DFT results

formula; symmetry; functional; volume [Å³/atom]; lab value
Fe9Ti7O24; P1; r2SCAN+U; 11; -
Mn₂Zn₅Ga; Pbam, no. 55; r²SCAN; 14; -
Sc₅Mg₄Pd₂; Pbam, no. 55; r²SCAN; 21; -
Ti₄AuSiN₂; P6̄m2, no. 187; HSE12s+SOC; 13; -
Ni3V2S8; Pbam; r²SCAN; 17; -
Sr₆Ca₂La; P1̄, no. 2; r²SCAN; 51; -
Eu3Cu8Sn4; P63mc; r²SCAN; 19; volume = 19.27 Å³/atom (293 K, diffraction)
SrBi2ZrO6; R3; r²SCAN; 16; -
MgCu₂Ga₃; P4mm, no. 99; r²SCAN; 16; -
Sn4H8N2S2; C2/c; r2SCAN+rVV10+SOC; 16; -
CsNaTe; P4/nmm, no. 129; r2SCAN+rVV10; 40; -
InSe₃; P1, no. 1; r2SCAN+rVV10; 29; -